DFT results

crystal, space group, case, lab value, method, remark, result
LiHg₂AlO₄, P2/c, -, -, r2SCAN, -, total magnetic moment per atom 0.00 μB/atom
film of GaS(0001) (P6₃/mmc) on Si(110) (Fd3̄m), -, -, -, r2SCAN+rVV10, -, work of interfacial separation 0.197 J/m2; shortest interfacial contact distance 3.39 Å; dipole potential step across the interface -0.219 eV
Al₃In₃P₂Bi₃Sb, Pmm2, -, -, r2SCAN, -, enthalpy of formation -0.16 eV atom⁻¹
Mn₂Sn₃O₈, C2/m, "(100) slab, slab thickness = 10.0 Å", -, HSE12s, doubtful: this k-mesh is coarse for a metal, CBM depth below vacuum 3.24 eV
CsKAgF₆, C2, -, -, r2SCAN, -, "occupation n_2p per F atom 5.6; fluorine 2p band centre (filled states only, valence band top at zero) -2.40 eV"
MgScZrN3, C2/m, neutral N vacancy, -, r2SCAN, -, change in total supercell magnetisation on introducing a vacancy 0.00 μB
C₁₇H₁₅NO₄, P1, -, -, r2SCAN+rVV10, -, zz component of the N electric-field-gradient tensor in its principal axis system -2.61 ×10²¹ V/m²; asymmetry parameter η of the N EFG tensor 0.14; modulus of the nitrogen nuclear quadrupole coupling e²Qq/h 1.29 MHz; N NQR frequency ν_NQR (highest line) 1.01 MHz
VCo₂B₄, Immm, -, -, r2SCAN, -, volume-specific absorption cross-section σ_abs/V of a small sphere in H₂O (400–700 nm) 14 μm²/μm³; volume-specific absorption cross-section σ_abs/V of a small sphere in H₂O (700–1350 nm) 4.5 μm²/μm³
CuZnS2, I-42d, -, -, r2SCAN, -, "lowest of the three principal plasma energies 3.43 eV; plasma frequency anisotropy ωp,mid/ωp,max along the principal axes 0.87; total solar absorptance of a smooth, flat surface 52 %; luminous transmittance in daylight (200 nm film) 17 %; −Re(ε)/Im(ε) at a wavelength of 555 nm 0.00; reflectance (555 nm) 5 %"
SrTiOsO₆, C2, -, -, r2SCAN, -, formation energy relative to the convex hull 24 meV/atom; cohesive energy Ec 5.89 eV atom⁻¹; density 5.65 g/cm^3; formation energy with SOC -2.380 eV atom⁻¹
Fe(SeO₄)F, C2/c, temperature: 600 K, -, r2SCAN+U, -, a-axis phonon thermal conductivity κph 2.5 W/(m·K); κL along b 1.2 W/(m·K); lattice thermal conductivity along the c axis 2.3 W/(m·K)
BaLaCuRuO₆, P1, -, -, r2SCAN, -, hole effective mass at 6 degrees from the direction perpendicular to the ab plane 1.1 mₑ; effective hole mass 6° away from the [110] direction 8.3 mₑ; effective hole mass 7° away from the [11̄0] direction 12 mₑ
LaY12In3, P4/mmm, -, -, r2SCAN, -, number of interstitial electrons per formula unit 0.24
AuAsTe₄, C2/m, -, -, r2SCAN, -, density of states within about 0.2 eV of the Fermi energy 0.484 states/eV per atom
Sr₃SnCl₈, I4/mmm, -, -, r2SCAN+rVV10, -, conduction-band effective mass parallel to the ab plane 0.75 mₑ; electron mass parallel to the c-axis 12 mₑ
NaSn₂As₂, R3̄m, -, -, r2SCAN+rVV10, -, mean Bader effective charge QB of Na 0.84 e; mean Bader effective charge QB of Sn 0.55 e; mean Bader effective charge QB of As -0.97 e
LaPtPb2Si, I4mm, -, -, PET-OMAD-S (machine-learned potential), -, mean atomic volume 24.2 Å³/atom
WAl₅, P6₃22, -, -, r2SCAN, -, plasma energy ħω_p 4.0 eV; rms Fermi velocity 0.78 ×10⁶ m/s; logarithmic average phonon frequency ω_log 26 meV; Allen–Dynes root-mean-square phonon frequency ω2 31 meV; λ⟨ω²⟩ 160 meV²; energy below which phonons contribute 50% of the EPC constant λ 28 meV
Sc₇GaN₈, C2/m, "C_N defect (site 2 of 4), 1 out of 24", -, PBEsol, -, substitutional energy 4.02 eV
NdZnPO, R3̄m, -, "saturation moment per atom = 0.42 μB (trigonal rhombohedral bilayer triangular lattice, single crystal, in a saturating field, magnetization)", PBEsol, -, total magnetic moment per atom 0.75 μB/atom
CaAuZnAl₂, I4mm, -, -, r2SCAN, -, hyperbolic bandwidth 0.00 eV; mean imaginary dielectric constant ε₂ due to interband transitions at wavelengths of 800 to 2500 nm 23
Ti₂GeSi₃, C222₁, -, -, r2SCAN, -, unscreened Drude plasma energy 5.15 eV; minimum Drude plasma frequency over polarization directions 4.93 eV; energy of the lowest-lying plasmon 19.29 eV; solar absorptance αs (opaque) 45 %; luminous transmittance of a 10 nm thick film 23 %; hyperbolic bandwidth 0.00 eV
P4mm BaTiO3(110) on I-42d ZnSiAs2(110), -, -, -, r2SCAN+rVV10, -, work of interfacial separation 1.35 J/m2; shortest interfacial contact distance 1.69 Å; dipole potential step across the interface -1.69 eV
Ti₄MnIr, P4/mmm, -, -, r2SCAN, -, Mn-projected spin moment magnitude from a calculation with spin-orbit coupling 1.85 μB